[r2SCAN meta-GGA] YZr2Ga (Cmcm): shear elastic modulus = 32.4 GPa, Young modulus = 84.9 GPa, Poisson's ratio ν = 0.31, mass density = 5.98 g/cc, inverse volume compressibility = 73.4 GPa, universal anisotropy factor AU = 0.98
[rev-vdW-DF2] HfNbSe4 (P2/m): density of states within about 0.4 eV of the Fermi energy = 0.472 states/eV per atom
[r²SCAN+rVV10] C2H8N4O6Zn (P-1): bulk modulus B = 27 GPa
[DFT (PBEsol)] Cu4Al2InBS8 (C2), under biaxial strain of -1% in the (001) plane: average volume per atom = 17 Å3/atom
[r2SCAN meta-GGA] SrMg2ZnIn (I4mm): DOS at EF = 0.62 per eV per atom
[r2SCAN meta-GGA] CaCu2O4 (Pmna): cv at 298 K = 0.567 J/g·K
[r2SCAN meta-GGA] CaBi4O9 (P2/c): average Bader charge of Ca = 1.63 e, average Bader charge of Bi = 2.27 e, average Bader charge of O = -1.19 e
[r2SCAN meta-GGA] Pd2Ga (Pnma): formation energy per atom = -0.6 eV atom⁻¹ [lab value: formation enthalpy = -193.2 kJ/mol (powder, direct synthesis calorimetry)]
[r2SCAN meta-GGA] CuMg2O3 (C2/m), at 600 K: lattice thermal conductivity along the a axis within a single 100 nm grain = 5.5 W/m-K, phonon thermal conductivity in the b direction inside one 100 nm grain = 5.8 W/m-K, c-axis lattice thermal conductivity of a single 100 nm grain = 5.3 W/m-K
[r²SCAN+rVV10 shifted to the HSE06 gap] C10H18I2O4Sn (C2/c): n (λ = 589 nm, E nearly ⊥ ab) = 1.75, refractive index n along [010] at λ = 589 nm = 1.75, index of refraction at 6° to the a-axis for a wavelength of 589 nm = 1.80
[r2SCAN meta-GGA] Sc2AuGe2 (P4/mbm): resistivity × MFP, worst axis = 18.4 ×10⁻¹⁶ Ω m²
[OFR2] Ta4VN5 (P-6m2): average volume per atom = 10 Å3/atom
[r²SCAN+rVV10] LuScCCl2 (P3m1): ΔE_hull = 9 meV per atom, cohesive energy Ec = 5.70 eV atom⁻¹, mass density = 5.28 g/cc
[r²SCAN+rVV10] MgSiS3 (P21/m), for T = 300 K: median group speed of heat-carrying modes in the direction of best heat conduction = 3.0 km/s, median lifetime of heat-carrying phonons along the direction of highest thermal conductivity = 7.2 ps
[r2SCAN meta-GGA] Cr3Pt12In (P4/mmm): average Bader charge of Cr = 1.19 e, average Bader charge of Pt = -0.39 e, average Bader charge of In = 1.13 e
[r2SCAN meta-GGA] Sc3AuZn2 (P-3m1): C11 = 170 GPa, C12 = 62.3 GPa, C13 = 48.3 GPa, C33 = 179 GPa, C44 = 39.3 GPa, C14 = 20.3 GPa
[r2SCAN meta-GGA] ScCuGe (P-62m): unscreened plasma energy ħω_pl = 1.9 eV, r.m.s. band velocity at the Fermi level = 0.38 ×10⁶ m/s, D(EF) including both spins = 0.15 per eV per atom, dimensionless electron–phonon coupling (EPC) strength λ = 0.11, transport electron-phonon coupling constant = 0.12, phonon energy at which the cumulative transport electron-phonon coupling reaches half its total = 20 meV
[r²SCAN+rVV10 shifted to the HSE06 gap] KLi2AcCl6 (R3): index of refraction at 589 nm for light polarized perpendicular to the c-axis = 1.79, refractive index for 589 nm light polarised parallel to the c-axis = 1.77
[r²SCAN+rVV10] TcH3C2O2Cl2 (P-1): average atomic basin volume of technetium from Bader analysis = 12.9 Å³, average atomic basin volume of hydrogen from Bader analysis = 6.2 Å³, average atomic basin volume of carbon from Bader analysis = 7.5 Å³, average atomic basin volume of oxygen from Bader analysis = 14.6 Å³, average atomic basin volume of chlorine from Bader analysis = 29.0 Å³
[r2SCAN meta-GGA] LaRu4P3 (P4/mmm): color coordinate L* = 73, a* = -1, CIELAB b* = -2, C* value in CIELAB color space = 2
[r2SCAN meta-GGA] MnPdZnGa (F-43m): net magnetic moment μ = 1.0 μB/atom
[r2SCAN meta-GGA] Sc6Ga2N (Fm-3m), under biaxial strain of +0.5% in the (001) plane: calculated energy gap = 0.0 eV
[r2SCAN meta-GGA] K9Sm3Si12O32F2 (P-1) (remark: 4f levels left out): ΔE_hull = 0.0 meV per atom, mass density = 3.14 g/cc
[r2SCAN meta-GGA] LiSc2Cl6 (R3): ΔE_hull = 0.0 meV per atom, cohesive energy Ec = 4.22 eV atom⁻¹, mass density = 2.47 g/cc
[r²SCAN+U] Zn3Fe2(SeO3)6 (P21/c): relative change in magnetic moment per unit volumetric strain, (dM/M)/(dV/V) = -0.01, inverse volume compressibility = 51.9 GPa
[DFT (PBEsol)] HfSnO4 (P-421m): lowest optical-branch frequency at the BZ center (negative for an imaginary mode) = 93.75 cm-1, isotropic average of the lattice thermal conductivity tensor at 300 K = 17.86 W/m-K, lattice thermal conductivity in the c direction at 300 K = 21.64 W/m-K
[r2SCAN meta-GGA] Y4GaSe3 (Pm-3m): unscreened free-carrier plasma energy ħω_p = 3.30 eV, first (lowest) plasmon energy = 15.08 eV, LSPR quality factor −ε′/ε″ (λ = 633 nm) = 0.14, solar absorptance at zero transmittance = 53 %, visible light transmission (VLT) through a 10 nm film = 52 %, mean imaginary dielectric constant ε₂ due to interband transitions at wavelengths of 800 to 2500 nm = 22
[r²SCAN with HSE06 band edges] luzonite-type InGa3P4 (P-43m), point defect P_i: ZPL energy for hole capture by the -1 charge state = 1.36 eV, reorganisation energy λ for hole capture by a centre of charge -1 = 0.24 eV, peak photon energy emitted if hole capture by the -1 charge state is radiative = 1.11 eV, spectral width of the emission at T = 300 K (h⁺ capture, initial q = -1) = 0.28 eV
[r2SCAN meta-GGA] MnAu4Zn5 (P4/mmm): resistivity × MFP, worst axis = 30.6 ×10⁻¹⁶ Ω m²
[HSE06 hybrid DFT] HfSiO4 (I41/amd), -1% biaxial strain in the (110) plane: calculated direct gap Eg,dir = 7.636 eV, energy relative to the unstrained structure = 2.429 meV per atom, average of the two in-plane principal stresses (tension taken as positive) = -3.627 GPa
[mBJ] Zr2Hf2S7Se (Cm), at 4 GPa: calculated energy gap = 0.8 eV
[r²SCAN+rVV10] Ga2TaNb2S6 (R32): unscreened free-carrier plasma energy ħω_p = 2.24 eV, minimum Drude plasma frequency over polarization directions = 0.40 eV, first (lowest) plasmon energy = 20.29 eV, solar absorptance at zero transmittance = 66 %, visible light transmission (VLT) through a 10 nm film = 39 %, width of the energy range where the principal components of Re ε differ in sign = 0.39 eV